First-principles data

With r²SCAN+U, we obtain for CuRhTeO6 (C2/c) a sizes of spin moments (with spin-orbit coupling, Cu) of 0.74 μB, a sizes of spin moments (with spin-orbit coupling, Rh) of 0.45 μB and a net spin moment (with spin-orbit coupling) of 1.98 μB per formula unit.
With r²SCAN shifted to the HSE06 gap, we obtain for Sr6CaZr(BO3)6 (R-3) a refractive index at long wavelengths of 1.72, an electronic permittivity of 2.95, a refractive index at 589 nm of 1.74, a birefringence at long wavelengths of 0.011, a birefringence at 589 nm of 0.011 and a Abbe number of 58.
Calculations on La4FeOsRh2Si8 (Cm) with MACE-MPA-0 (machine-learned potential) yield a transverse speed of sound in a polycrystal of 3.188 km/s and an elastic Debye temperature of 395.0 K.
With DFT-r2SCAN, we obtain for K2B2S7 (C2/c) (T = 600 K) a median speed (heat carriers along the worst direction) of 1.4 km/s and a median lifetime (heat carriers along the worst direction) of 4.2 ps.
With DFT-r2SCAN, we obtain for CdZn2S3 (Cc) (T = 300 K) a lattice thermal conductivity (a) of 11 W/(m K), a lattice thermal conductivity (b) of 9.8 W/(m K) and a lattice thermal conductivity (c) of 11 W/(m K).
With r²SCAN with HSE06 band edges, we obtain for an arsenic vacancy in Be2SnSiAs4 (I-4) (under the most favorable growth conditions for the defect) a formation energy with Fermi level at valence band top (charge +1) of 1.81 eV, a formation energy with Fermi level at valence band top (charge 0) of 2.19 eV and a formation energy with Fermi level at valence band top (charge -1) of 3.17 eV.
Calculations on MnFeZrGe2 (I-4m2) (+3% biaxial strain parallel to (110), zero out-of-plane strain) with DFT-r2SCAN yield a net moment of 1.1 μB/atom.
Calculations on Mg6InGa6 (Immm) with DFT-r2SCAN yield a resistivity times mean free path along worst axis of 14.2 ×10⁻¹⁶ Ω m².
Calculations on KCaRhCl6 (P-31c) with DFT-HSE06 yield a calculated least direct gap of 3.69 eV and a calculated band gap with spin-orbit coupling of 3.65 eV.
With r²SCAN+rVV10, we obtain for K5NaI6 (C2/m) a nearest neighbours (Na–I) of 3.31 Å and a nearest neighbours (K–I) of 3.45 Å.
Calculations on YSc3Hf2N6 (C2/m) with DFT-r2SCAN yield a colour CIELAB (L*) of 41, a colour CIELAB (a*) of 65, a colour CIELAB (b*) of -6 and a colour CIELAB (C*) of 65.
Calculations on TlHgAsS3 (Cmce) with DFT-HSE06 yield a calculated band gap of 2.1 eV.
Calculations on LiC (Cmcm) with DFT-r2SCAN yield a bulk modulus of 101 GPa. When LiC (Immm) is measured, the bulk modulus is 39 GPa (powder, synchrotron XRD in a diamond anvil cell).
Calculations on In2Al3As3Bi2 (Imm2) with DFT-PBEsol yield an elastic Debye temperature of 222.9 K.
With DFT-r2SCAN, we obtain for Sr2NiZn7 (P-4m2) a quadrupole coupling size (Ni) of 1.54 MHz and a highest NQR line (Ni) of 0.772 MHz.
Calculations on holes in K3V5O14 (P31m) with HSE06 with spin–orbit coupling yield a highest power factor over relaxation time (300 K) of 20 ×10¹⁰ W/(m K² s), a highest power factor over relaxation time (600 K) of 25 ×10¹⁰ W/(m K² s) and a highest power factor over relaxation time (900 K) of 26 ×10¹⁰ W/(m K² s).
With r²SCAN+rVV10, we obtain for CeThSi (I4/mmm) a volume of 25 Å³/atom.
Calculations on a crystalline W3Ir gate on Al2O3, with 7 interfacial O atoms per nm² with DFT-r2SCAN (remark: a learned potential made the glass; this method failed its lab check) yield an effective work function of 4.980 eV.
With r²SCAN+D3, we obtain for rock-salt BaTe (Fm-3m) a calculated least direct gap of 2.33 eV.
With DFT-r2SCAN, we obtain for LaAg2Al2 (I4/mmm) (-1.5% (110) biaxial strain) (remark: without LO-TO splitting) a top optical phonon of 350 cm-1.
With DFT-PBEsol, we obtain for SiO2 (I-42d) (+1% uniaxial strain along [110]) a lowest optical phonon at the zone centre (negative if imaginary) of 124.6 cm⁻¹, a mean electronic relative permittivity of 2.226 and a long-wavelength refractive index (mean over directions) of 1.492. When unstrained SiO2 (phase not stated) is measured, the electronic permittivity is 2.37. When unstrained SiO2 (quartz, P3121) is measured, the refractive index is 1.544 (optical frequencies).
With r²SCAN+rVV10, we obtain for TiSe2 (R-3m) a plasma frequency of 1.81 eV, a rms Fermi velocity of 3.90 ×10⁵ m/s, a resistivity times mean free path of 66.8 ×10⁻¹⁶ Ω m², a lowest plasma frequency of 0.61 eV, a highest plasma frequency of 2.17 eV and a resistivity times mean free path along best axis of 48.4 ×10⁻¹⁶ Ω m². In experiments on TiSe2 (P-3m1), the plasma energy is 0.992 eV (single crystal, in the basal plane, 300 K, Drude-Lorentz fit to infrared reflectance).
With r²SCAN+rVV10, we obtain for KLaSiSe4 (P21) a shear modulus of 13.5 GPa, a Young's modulus of 34.0 GPa, a Poisson ratio of 0.26, a density of 4.31 g/cm³, a hydrostatic bulk modulus of 23.1 GPa and a universal anisotropy index of 0.63.
Calculations on CaPt2AlGa (P4/nmm) with DFT-HSE06 yield a density of states within about 0.2 eV of the Fermi level of 0.321 states/eV per atom.
With DFT-r2SCAN, we obtain for C15 NdIr2 an elastic constant (C11) of 288 GPa, an elastic constant (C12) of 155 GPa and an elastic constant (C44) of 94.5 GPa.
Calculations on cubic perovskite BaSnO3 (NM calculation) with DFT-r2SCAN yield a calculated band gap of 1.6 eV. In experiments on BaSnO3 (cubic perovskite, Pm-3m), the band gap is 2.99 eV (single crystal, 297 K, indirect, optical transmission).
Calculations on V2AlC MAX phase (P63/mmc) with BEEF-vdW yield an energy of formation of -0.5 eV/atom. In the lab, V2AlC (P63/mmc) shows a formation enthalpy of -188 kJ/mol (at 298 K, from a reaction's equilibrium temperature).
With DFT-r2SCAN, we obtain for Na4Mg(SCN)6 (P-31c) a field gradient Vzz (Mg) of -0.172 ×10²¹ V/m², a field gradient's asymmetry (Mg) of 0.00, a quadrupole coupling size (Mg) of 0.830 MHz, a highest NQR line (Mg) of 0.249 MHz, a field gradient Vzz (C) of -3.49 ×10²¹ V/m² and a field gradient's asymmetry (C) of 0.15.
Calculations on P3m1 CuScS2(11-20) on P4/nmm ThOS(001) with r²SCAN+rVV10 with HSE06 band edges yield a valence offset (film less substrate) of 1.34 eV and a conduction offset (film less substrate) of 1.34 eV.
Calculations on Ta4Ga2C (Pbam) with DFT-r2SCAN yield a states at the Fermi level per eV per atom of its element (Ta 5d) of 0.54, a states at the Fermi level per eV per atom of its element (Ga 4s) of 0.014, a states at the Fermi level per eV per atom of its element (Ga 4p) of 0.12 and a states at the Fermi level per eV per atom of its element (C 2p) of 0.045.
Calculations on Ta7Ni (Im-3m) with r²SCAN+rVV10 yield a density of states within about 0.2 eV of the Fermi level of 1.037 states/eV per atom.
With DFT-HSE06, we obtain for TiSn4O10 (P-1) a complexity factor of the holes in HSE06 of 0.9, a hole mass in HSE06, in the lightest direction of 1.50 mₑ, a hole mass in HSE06, in the heaviest direction of 2.19 mₑ, a least vertical distance from the holes' band to the next, near its edge, in HSE06 of 0.06 eV, an assured complexity factor of the holes in HSE06 of 0.9 and an assured density-of-states mass of the holes in HSE06 of 1.60 mₑ.